First-principles data

BaC$_8$ (space group #70) / r2SCAN meta-GGA / width of the hyperbolic frequency range: 0.00 eV / mean imaginary dielectric constant ε₂ due to interband transitions at wavelengths of 800 to 2500 nm: 13
Y$_2$AuGa$_2$ (space group #12) / r2SCAN meta-GGA / d$_{NN}$(Au–Ga): 2.58 Å / minimum Ga–Ga interatomic distance: 2.58 Å / d$_{NN}$(Y–Ga): 3.05 Å
UH12C8O6 (space group P-1, #2) / r2SCAN+rVV10 / E above hull: 107 meV atom⁻¹ / cohesive energy E$_c$: 5.01 eV/atom / ρ: 3.07 g/cm³ / energy of formation including the spin-orbit interaction: -0.829 eV/atom
Sc9MgZr2 (space group P4/mmm) / r2SCAN meta-GGA / d ln μ/d ln V of the magnetic moment μ: 1.80 / hydrostatic bulk modulus: 57.0 GPa
CdB$_2$O$_4$ (space group #87) / RPA@r2SCAN / E$_f$: -2.14 eV/atom
Cs$_2$Ge$_2$S$_5$ (space group #15) / r2SCAN+rVV10 / compression modulus: 16 GPa
Sc$_2$Mg$_2$CuAu$_2$Zn (space group #115) / r2SCAN meta-GGA (remark: metallic, and in good metals electrons carry most of the heat) / bulk-to-shear modulus ratio: 2.38 / longitudinal elastic wave velocity (v$_l$): 4.32 km s⁻¹ / transverse sound velocity: 2.24 km s⁻¹ / mean sound speed: 2.51 km s⁻¹ / Debye temperature θ$_D$: 287 K / lower limit of lattice thermal conductivity: 0.73 W/(m·K)
β-BeO, $\mathrm{F_{O}}$ / DD-RSH-CAM / transition level ε(+1/-1) measured from the VBM: 8.90 eV / transition level ε(+1/-1) measured down from the CBM: 2.44 eV
WO$_2$ (space group #141) / DFT (PBEsol) / atomic volume: 10.7 Å3/atom [measured: WO2 (P21/c): volume = 11.09 Å³/atom (diffraction)]
IrPd$_2$Pb$_6$ (space group #140) / r2SCAN meta-GGA / E$_f$: -0.10 eV/atom
CaMnSe$_2$O$_8$ (space group #12) / PBEsol+DMFT / largest paramagnetic-state d-shell local moment at long times: 4.852 Bohr magnetons / highest instantaneous on-site magnetic moment of the d electrons: 4.867 Bohr magnetons
CuSbSe (space group #31) / optB86b-vdW / ρ: 6.85 g/cm³ / formation energy with respect to competing phases: 50 meV atom⁻¹ / DOS at E$_F$: 0.35 per eV per atom
LaSc2Mg9 (space group R-3m) / r2SCAN meta-GGA / Fermi-level DOS projected onto La 5d orbitals (per eV per La atom): 1.37 / Fermi-level DOS projected onto La 4f orbitals (per eV per La atom): 0.12 / Fermi-level DOS projected onto Sc 3d orbitals (per eV per Sc atom): 2.27
amorphous Si$_{33.33}$O$_{66.67}$ (at.%), $\mathrm{Lu_{Si}}$, mean over sites / HSE06 hybrid DFT (remark: this method failed its lab check; a learned potential made the glass; HSE06 spreads holes too much in silica) / transition level ε(0/-1) measured from the VBM: 1.98 eV / transition level ε(0/-1) measured down from the CBM: 5.51 eV
double perovskite Sr$_2$NdBiO$_6$ / r2SCAN meta-GGA / vibrational free energy F$_{vib}$ at T = 50 K: 50 meV atom⁻¹ / vibrational free energy F$_{vib}$ at T = 100 K: 48 meV atom⁻¹ / vibrational free energy F$_{vib}$ at T = 200 K: 34 meV atom⁻¹ / vibrational free energy F$_{vib}$ at T = 298 K: 12 meV atom⁻¹ / vibrational free energy F$_{vib}$ at T = 600 K: -95 meV atom⁻¹ / vibrational free energy F$_{vib}$ at T = 1000 K: -295 meV atom⁻¹
SiTe (space group #8) / r2SCAN+rVV10 / tellurium electric field gradient (V$_{zz}$): -58.4 ×10²¹ V/m² / EFG asymmetry parameter η at the Te site: 0.11
AgSbSBr$_2$ (space group #63) / HSE06 hybrid DFT / calculated band gap: 1.13 eV
Rb$_2$SCl$_6$ (space group #225) / r2SCAN meta-GGA / lowest zone-center optical phonon frequency (negative if imaginary): 54.37 cm^-1 / mean electronic dielectric constant ε$_∞$: 3.452 / polarization-averaged long-wavelength refractive index: 1.858 / birefringence (n$_e$ − n$_o$): 0.000
Y4AlSb (space group F-43m) / r2SCAN meta-GGA / aluminum electric field gradient (V$_{zz}$): 2.42 ×10²¹ V/m² / EFG asymmetry parameter η at the Al site: 0.00 / absolute value of eQV_zz/h at the aluminum nucleus: 8.60 MHz / highest ν$_{NQR}$(Al): 2.58 MHz / antimony electric field gradient (V$_{zz}$): -13.8 ×10²¹ V/m² / EFG asymmetry parameter η at the Sb site: 0.00
La$_3$MoO$_6$ (space group #2) / r2SCAN meta-GGA / E$_f$: -3.23 eV/atom
BaLa$_2$MgO$_5$ (space group #71), electrons / r2SCAN + spin-orbit coupling / peak τ-scaled power factor σS²/τ at 300 K: 4.7 ×10¹⁰ W/(m K² s) / peak τ-scaled power factor σS²/τ at 600 K: 15 ×10¹⁰ W/(m K² s) / peak τ-scaled power factor σS²/τ at 900 K: 27 ×10¹⁰ W/(m K² s)
Rb$_2$AgBr$_3$ (space group #62) / r2SCAN and r2SCAN+rVV10 / high-frequency dielectric constant ε$_∞$: 2.98 / ionic contribution to the dielectric constant: 2.42 / real part of the refractive index: 1.73 / optical birefringence: 0.037 / R (below E$_g$): 0.071 / electronic polarizability α$_e$: 19.3 Å³ per formula unit
Ba2YAlSe5 (space group P-1), Se vacancy, site 2i at 0.01 0.76 0.51 / r2SCAN+rVV10 with HSE06 band edges (remark: further charges may be stable) / transition level ε(+2/+1) measured from the VBM: 1.28 eV / transition level ε(+2/+1) measured down from the CBM: 1.25 eV / transition level ε(+1/0) measured from the VBM: 1.41 eV / transition level ε(+1/0) measured down from the CBM: 1.12 eV
LaSiF$_7$ (space group #11) / r2SCAN meta-GGA (remark: has imaginary modes) / maximum imaginary frequency in the phonon spectrum (given as negative): -47 cm^-1 / maximum phonon frequency: 861 cm^-1 / frequency of the highest longitudinal optical (LO) mode at the Γ point: 861 cm^-1
Li$_3$MnFeO$_6$ (space group #5) / r2SCAN+U / electron effective mass m*: 3.50 mₑ
FeZrCl$_6$ (space group #15) / r2SCAN+U+rVV10 / iron electric field gradient (V$_{zz}$): 19.9 ×10²¹ V/m² / EFG asymmetry parameter η at the Fe site: 0.09 / zirconium electric field gradient (V$_{zz}$): 0.91 ×10²¹ V/m² / EFG asymmetry parameter η at the Zr site: 0.08 / absolute value of eQV_zz/h at the zirconium nucleus: 3.87 MHz / highest ν$_{NQR}$(Zr): 1.16 MHz
RbAmPS$_4$ (space group #11) / HSE06 hybrid DFT / calculated minimum direct band gap: 1.44 eV
MgFeSn2 (space group Cmcm) / r2SCAN meta-GGA / average QTAIM atomic volume of Mg: 7.3 Å^3 / average QTAIM atomic volume of Fe: 19.1 Å^3 / average QTAIM atomic volume of Sn: 27.0 Å^3
Sr$_2$Ca$_2$Ru$_4$Si$_3$Ge (space group #107) / optB88-vdW / near-Fermi-level density of states (DOS, window half-width ≈ 0.4 eV): 0.437 states/eV per atom
Ag2CdSnS4 (space group Pm), +4.5% uniaxial strain along [100] / GAM (remark: doubtful: differences from other cells or methods may come from unequal k-meshes, smearings or other settings; without LO-TO splitting) / highest Γ-point phonon frequency: 337 cm^-1
TiMoIr3Co3 (space group P-4m2) / r2SCAN meta-GGA / basal-plane resistivity due to electron-phonon scattering at 300 K: 13.13 μΩ-cm / e-ph resistivity at 300 K (I ∥ c): 20.13 μΩ-cm / λ: 0.237 / electronic mean free path at T = 300 K: 9.696 nm
BaSn$_2$ (space group #166) / r2SCAN meta-GGA / E$_f$: -0.64 eV/atom